At the PBEsol level, rhombohedral Ca3Ga3Sn2GeH3 [R3, #146] shows a mean linear thermal expansion coefficient at 300 K of 16.87 10⁻⁶/K, a mean Grüneisen parameter at 300 K of 1.321, a heat capacity at constant pressure at 300 K of 244.6 J/(mol K) and an entropy at 298.15 K of 352.8 J/(mol K).

According to PET-OMAD-S (machine-learned potential), cubic Al4SbAs3 [P-43m, #215] has a mean linear thermal expansion coefficient at 300 K of 3.487 10⁻⁶/K, a mean Grüneisen parameter at 300 K of 0.426, a heat capacity at constant pressure at 300 K of 178.96 J/(mol K) and an entropy at 298.15 K of 235.44 J/(mol K).

According to PET-OMAD-S (machine-learned potential), Ta [Im-3m] has a mean linear thermal expansion coefficient at 300 K of 7.892 10⁻⁶/K, a mean Grüneisen parameter at 300 K of 1.835, a heat capacity at constant pressure at 300 K of 24.65 J/(mol K) and an entropy at 298.15 K of 43.32 J/(mol K). Measurements on Ta (Im-3m) find a linear thermal expansion coefficient of 6.5 10⁻⁶/K (body-centered cubic), a Grüneisen parameter of 1.64 (300 K, thermodynamic value), a heat capacity of 25.7 J/(mol K) (at STP) and a standard entropy of 41.51 J/(mol K) (bcc, 298 K).

According to PBE, rock-salt scandium monosulfide (ScS) [Fm-3m, #225] has a mean linear thermal expansion coefficient at 300 K of 13.90 10⁻⁶/K, a mean Grüneisen parameter at 300 K of 1.947, a heat capacity at constant pressure at 300 K of 47.06 J/(mol K) and an entropy at 298.15 K of 55.56 J/(mol K).

According to PET-OMAD-S (machine-learned potential), body-centered cubic niobium (Nb) has a mean linear thermal expansion coefficient at 300 K of 8.308 10⁻⁶/K, a mean Grüneisen parameter at 300 K of 1.617, a heat capacity at constant pressure at 300 K of 24.30 J/(mol K) and an entropy at 298.15 K of 37.38 J/(mol K). Measurements on Nb (Im-3m) find a linear thermal expansion coefficient of 7.31 10⁻⁶/K (A2 (bcc), 273 to 373 K), a Grüneisen parameter of 1.59 (298 K, ultrasonic bulk modulus with handbook expansion and heat capacity), a heat capacity of 24.9 J/(mol K) and a standard entropy of 36.4 J/(mol K) (bcc, 298.15 K).

At the PBEsol level, rhombohedral BaZn [R-3m, #166] shows a mean linear thermal expansion coefficient at 300 K of 19.94 10⁻⁶/K, a mean Grüneisen parameter at 300 K of 1.114, a heat capacity at constant pressure at 300 K of 51.46 J/(mol K) and an entropy at 298.15 K of 107.16 J/(mol K).

According to PBEsol, B3 aluminum antimonide (AlSb) has a mean linear thermal expansion coefficient at 300 K of 4.005 10⁻⁶/K, a mean Grüneisen parameter at 300 K of 0.499, a heat capacity at constant pressure at 300 K of 45.64 J/(mol K) and an entropy at 298.15 K of 66.36 J/(mol K). As measured, AlSb (F-43m) has a linear thermal expansion coefficient of 4.2 10⁻⁶/K (300 K), a Grüneisen parameter of 0.6 (high-temperature value, thermal expansion), a heat capacity of 46.4 J/(mol K) (zincblende, 298.15 K) and a standard entropy of 65 J/(mol K) (zincblende, 298.15 K).

According to PET-OMAD-S (machine-learned potential), orthorhombic Rb6TeSe2 [Immm, #71] has a mean linear thermal expansion coefficient at 300 K of 27.24 10⁻⁶/K, a mean Grüneisen parameter at 300 K of 1.253, a heat capacity at constant pressure at 300 K of 228.96 J/(mol K) and an entropy at 298.15 K of 483.03 J/(mol K).

At the PBEsol level, zinc-blende cadmium sulfide (CdS) shows a mean linear thermal expansion coefficient at 300 K of 3.741 10⁻⁶/K, a mean Grüneisen parameter at 300 K of 0.449, a heat capacity at constant pressure at 300 K of 46.32 J/(mol K) and an entropy at 298.15 K of 72.50 J/(mol K). In experiments on CdS (P63mc), the heat capacity is 47.6 J/(mol K) (300 K) and the standard entropy is 69 J/(mol K) (298 K). In experiments on CdS (wurtzite, P63mc), the linear thermal expansion coefficient is 4 10⁻⁶/K and the Grüneisen parameter is -0.8 (low-temperature limit, from thermal expansion).

According to PET-OMAD-S (machine-learned potential), rhombohedral NiGa [R-3m, #166] has a mean linear thermal expansion coefficient at 300 K of 22.38 10⁻⁶/K, a mean Grüneisen parameter at 300 K of 3.088, a heat capacity at constant pressure at 300 K of 50.48 J/(mol K) and an entropy at 298.15 K of 73.80 J/(mol K). Experimentally, NiGa (Pm-3m) has a linear thermal expansion coefficient of 15.7 10⁻⁶/K (293 K, provisional recommended values).

According to PBEsol, B2 ruthenium aluminide (RuAl) [Pm-3m, #221] has a mean linear thermal expansion coefficient at 300 K of 7.884 10⁻⁶/K, a mean Grüneisen parameter at 300 K of 1.828, a heat capacity at constant pressure at 300 K of 45.84 J/(mol K) and an entropy at 298.15 K of 50.88 J/(mol K).

At the PBEsol level, tetragonal titanium hydride (TiH2) shows a mean linear thermal expansion coefficient at 300 K of 5.535 10⁻⁶/K, a mean Grüneisen parameter at 300 K of 1.133, a heat capacity at constant pressure at 300 K of 27.762 J/(mol K) and an entropy at 298.15 K of 26.658 J/(mol K). Experiment gives it a heat capacity of 30.12 J/(mol K) (295 K, quoted literature value) and a standard entropy of 29.7 J/(mol K) (298.15 K). Experiment gives TiH2 (Fm-3m) a linear thermal expansion coefficient of 12.53 10⁻⁶/K (powder, 303 to 673 K, in-situ EXAFS).

According to PET-OMAD-S (machine-learned potential), orthorhombic HfNi2Si2 [Fmmm, #69] has a mean linear thermal expansion coefficient at 300 K of 9.026 10⁻⁶/K, a mean Grüneisen parameter at 300 K of 1.737, a heat capacity at constant pressure at 300 K of 110.45 J/(mol K) and an entropy at 298.15 K of 131.90 J/(mol K).

According to PBEsol, SrCaTe2 [P4/mmm] has a mean linear thermal expansion coefficient at 300 K of 15.87 10⁻⁶/K, a mean Grüneisen parameter at 300 K of 1.508, a heat capacity at constant pressure at 300 K of 99.40 J/(mol K) and an entropy at 298.15 K of 174.04 J/(mol K).

At the PBEsol level, rock-salt tin telluride (SnTe) shows a mean linear thermal expansion coefficient at 300 K of 18.32 10⁻⁶/K, a mean Grüneisen parameter at 300 K of 1.988, a heat capacity at constant pressure at 300 K of 50.82 J/(mol K) and an entropy at 298.15 K of 99.62 J/(mol K). In the lab, it shows a linear thermal expansion coefficient of 21 10⁻⁶/K (cubic, 270 K), a heat capacity of 12 cal/(mol K) (NaCl type, 300 K) and a standard entropy of 101.3 J/(mol K) (298 K).

At the PET-OMAD-S (machine-learned potential) level, zinc-blende ZnO shows a mean linear thermal expansion coefficient at 300 K of 3.366 10⁻⁶/K, a mean Grüneisen parameter at 300 K of 0.509, a heat capacity at constant pressure at 300 K of 40.44 J/(mol K) and an entropy at 298.15 K of 45.76 J/(mol K). When ZnO (P63mc) is measured, the linear thermal expansion coefficient is 3 10⁻⁶/K (ceramic, 298 K, 0.5% porosity) and the heat capacity is 40 J/(mol K) (298 K). When ZnO (wurtzite, P63mc) is measured, the Grüneisen parameter is 0.806 (single crystal, 293 K, ultrasonic pulse). When ZnO (zincite, P63mc) is measured, the standard entropy is 43.64 J/(mol K) (298 K).